Calculations on orthorhombic perovskite CaMnO$_3$ with r2SCAN meta-GGA yield a maximum on-site magnetic moment of 2.41 μB, a J$_s$ of 0.00 T and a min(E$_{non}$-FM) − E$_{FM}$ of -42 meV per magnetic atom. Experimentally, it has an ordered moment of 2.6 μB (perovskite, for Mn, neutron diffraction). Calculations on CrNi$_2$Ir (space group I$\bar{4}$m2, #119) with r2SCAN meta-GGA yield a maximum on-site magnetic moment of 2.25 μB, a J$_s$ of 0.00 T, a magnitude of the spin polarization at the Fermi level of 0.00 % and a min(E$_{non}$-FM) − E$_{FM}$ of -10 meV per magnetic atom. With r2SCAN+U, we obtain for AgCrVO4 (space group Pmmn) a maximum on-site magnetic moment of 2.57 μB, a J$_s$ of 0.00 T and a min(E$_{non}$-FM) − E$_{FM}$ of -10 meV per magnetic atom. Calculations on Mo2Si4O7(PO4)4 (space group P-1) with r2SCAN+U yield a maximum on-site magnetic moment of 0.44 μB, a J$_s$ of 0.00 T and a min(E$_{non}$-FM) − E$_{FM}$ of -2 meV per magnetic atom. With r2SCAN meta-GGA, we obtain for VCoGe (space group Pnma, #62) a maximum on-site magnetic moment of 1.51 μB, a J$_s$ of 0.00 T, a magnitude of the spin polarization at the Fermi level of 0.00 % and a min(E$_{non}$-FM) − E$_{FM}$ of -36 meV per magnetic atom. Calculations on CaMnSiO$_5$ (space group C2/c, #15) with PBE0 yield a maximum on-site magnetic moment of 2.46 μB, a J$_s$ of 0.00 T and a min(E$_{non}$-FM) − E$_{FM}$ of -30 meV per magnetic atom. Calculations on OsNb$_8$Mo$_3$O$_{32}$ (space group P1, #1) with HSE06 hybrid DFT (remark: the magnetic order is undecided) yield a maximum on-site magnetic moment of 0.64 μB and a J$_s$ of 0.04 T. With r2SCAN meta-GGA, we obtain for VSi$_6$C$_6$HS$_2$ (space group P3m1, #156) a maximum on-site magnetic moment of 1.24 μB, a J$_s$ of 0.00 T, a magnitude of the spin polarization at the Fermi level of 0.00 % and a min(E$_{non}$-FM) − E$_{FM}$ of -109 meV per magnetic atom. With r2SCAN meta-GGA, we obtain for BaSr$_2$Mn$_2$Si$_4$O$_{14}$ (space group C2, #5) (remark: the magnetic order is undecided) a maximum on-site magnetic moment of 3.25 μB, a J$_s$ of 0.32 T and a min(E$_{non}$-FM) − E$_{FM}$ of 0.0 meV per magnetic atom. Calculations on TiCrAs (space group Pnma) with r2SCAN meta-GGA yield a maximum on-site magnetic moment of 2.64 μB, a J$_s$ of 0.00 T, a magnitude of the spin polarization at the Fermi level of 0.00 % and a min(E$_{non}$-FM) − E$_{FM}$ of -227 meV per magnetic atom. Calculations on Cr7Ge (space group P4/mmm) with r2SCAN meta-GGA yield a maximum on-site magnetic moment of 2.74 μB, a J$_s$ of 0.23 T and a magnitude of the spin polarization at the Fermi level of 88 %. Calculations on Cu$_4$CrSe$_5$ (space group P2/m, #10) with r2SCAN+rVV10 (remark: the magnetic order is undecided) yield a maximum on-site magnetic moment of 2.95 μB, a J$_s$ of 0.17 T, a magnitude of the spin polarization at the Fermi level of 9 % and a min(E$_{non}$-FM) − E$_{FM}$ of 0.0 meV per magnetic atom. Calculations on YNi$_4$O$_8$ (space group R$\bar{3}$m, #166) with r2SCAN meta-GGA (remark: the magnetic order is undecided) yield a maximum on-site magnetic moment of 1.69 μB, a J$_s$ of 0.08 T, a magnitude of the spin polarization at the Fermi level of 100 % and a min(E$_{non}$-FM) − E$_{FM}$ of -9 meV per magnetic atom. With r2SCAN meta-GGA, we obtain for ZrFe2Cu (space group R-3m) a maximum on-site magnetic moment of 2.50 μB, a J$_s$ of 0.00 T, a magnitude of the spin polarization at the Fermi level of 0.00 % and a min(E$_{non}$-FM) − E$_{FM}$ of -17 meV per magnetic atom. Calculations on CuSc$_2$O$_3$(TeO$_3$) (space group Pbcm, #57) with r2SCAN+rVV10 yield a maximum on-site magnetic moment of 0.65 μB, a J$_s$ of 0.00 T and a min(E$_{non}$-FM) − E$_{FM}$ of -21 meV per magnetic atom. Calculations on Nb$_2$SiO$_5$ (space group C2/c, #15) with r2SCAN meta-GGA yield a maximum on-site magnetic moment of 0.35 μB, a J$_s$ of 0.00 T and a min(E$_{non}$-FM) − E$_{FM}$ of -13 meV per magnetic atom. Calculations on RbNaMn$_2$P$_2$ (space group P4/nmm, #129) with r2SCAN+rVV10 yield a maximum on-site magnetic moment of 3.81 μB, a J$_s$ of 0.00 T and a min(E$_{non}$-FM) − E$_{FM}$ of -507 meV per magnetic atom. With r2SCAN meta-GGA, we obtain for L10 FePt a maximum on-site magnetic moment of 3.29 μB, a J$_s$ of 1.49 T, a magnitude of the spin polarization at the Fermi level of 56 % and a min(E$_{non}$-FM) − E$_{FM}$ of 24 meV per magnetic atom. As measured, it has an ordered moment of 2.8 μB (for Fe, by neutron diffraction, on a bulk sample) and a net moment of 1.7 μB/atom. Calculations on ZrFe$_6$Ga$_6$ (space group Immm, #71) with r2SCAN meta-GGA yield a maximum on-site magnetic moment of 2.56 μB, a J$_s$ of 0.90 T, a magnitude of the spin polarization at the Fermi level of 42 % and a min(E$_{non}$-FM) − E$_{FM}$ of 25 meV per magnetic atom. Calculations on Ag$_3$NiNbO$_5$ (space group P$\bar{1}$, #2) with r2SCAN+U (remark: the magnetic order is undecided) yield a maximum on-site magnetic moment of 1.68 μB and a J$_s$ of 0.00 T. With r2SCAN+rVV10, we obtain for SrBiMn2O6 (space group I4mm) a maximum on-site magnetic moment of 2.93 μB, a J$_s$ of 0.71 T, a magnitude of the spin polarization at the Fermi level of 100 % and a min(E$_{non}$-FM) − E$_{FM}$ of 19 meV per magnetic atom. With r2SCAN meta-GGA, we obtain for MnCo$_7$Al$_6$ (space group R$\bar{3}$, #148) a maximum on-site magnetic moment of 3.26 μB, a J$_s$ of 0.38 T, a magnitude of the spin polarization at the Fermi level of 43 % and a min(E$_{non}$-FM) − E$_{FM}$ of 12 meV per magnetic atom. Calculations on BaU$_2$O$_6$ (space group P4/mmm, #123) with r2SCAN+U yield a maximum on-site magnetic moment of 0.91 μB, a J$_s$ of 0.00 T and a min(E$_{non}$-FM) − E$_{FM}$ of -12 meV per magnetic atom. With r2SCAN meta-GGA, we obtain for Na7Be8MnSiO4(AsO4)7 (space group P1) (remark: the magnetic order is undecided) a maximum on-site magnetic moment of 4.17 μB, a J$_s$ of 0.09 T and a min(E$_{non}$-FM) − E$_{FM}$ of 0.0 meV per magnetic atom. With r2SCAN meta-GGA, we obtain for Gd$_5$Y$_3$O$_{12}$ (space group I2$_1$2$_1$2$_1$, #24) (remark: the magnetic order is undecided) a maximum on-site magnetic moment of 6.85 μB, a J$_s$ of 0.26 T and a min(E$_{non}$-FM) − E$_{FM}$ of -4 meV per magnetic atom. With r2SCAN meta-GGA, we obtain for Zr$_2$Co$_2$In (space group P4/mbm, #127) a maximum on-site magnetic moment of 1.41 μB, a J$_s$ of 0.00 T, a magnitude of the spin polarization at the Fermi level of 0.00 % and a min(E$_{non}$-FM) − E$_{FM}$ of -30 meV per magnetic atom. With r2SCAN meta-GGA, we obtain for SrMnGe (space group P4/nmm, #129) a maximum on-site magnetic moment of 3.90 μB, a J$_s$ of 0.00 T, a magnitude of the spin polarization at the Fermi level of 0.00 % and a min(E$_{non}$-FM) − E$_{FM}$ of -201 meV per magnetic atom. With r2SCAN meta-GGA, we obtain for Sr$_4$NiOsO$_8$ (space group Cmmm, #65) (remark: the magnetic order is undecided) a maximum on-site magnetic moment of 1.62 μB, a J$_s$ of 0.24 T, a magnitude of the spin polarization at the Fermi level of 100 % and a min(E$_{non}$-FM) − E$_{FM}$ of 2 meV per magnetic atom. With r2SCAN meta-GGA, we obtain for MgTi$_2$Te$_4$ (space group C2/m, #12) a maximum on-site magnetic moment of 0.91 μB, a J$_s$ of 0.13 T, a magnitude of the spin polarization at the Fermi level of 100 % and a min(E$_{non}$-FM) − E$_{FM}$ of 6 meV per magnetic atom. With r2SCAN meta-GGA, we obtain for Y$_4$TiN$_4$ (space group I4/m, #87) (remark: the magnetic order is undecided) a maximum on-site magnetic moment of 0.28 μB, a J$_s$ of 0.00 T, a magnitude of the spin polarization at the Fermi level of 0.00 % and a min(E$_{non}$-FM) − E$_{FM}$ of -2 meV per magnetic atom. Calculations on Ca$_3$Ru (space group R$\bar{3}$m, #166) with r2SCAN meta-GGA (remark: the magnetic order is undecided) yield a maximum on-site magnetic moment of 0.04 μB, a J$_s$ of 0.02 T and a magnitude of the spin polarization at the Fermi level of 9 %. With r2SCAN meta-GGA, we obtain for MnBe$_3$ (space group P4/mmm, #123) a maximum on-site magnetic moment of 1.70 μB, a J$_s$ of 0.00 T, a magnitude of the spin polarization at the Fermi level of 0.00 % and a min(E$_{non}$-FM) − E$_{FM}$ of -15 meV per magnetic atom.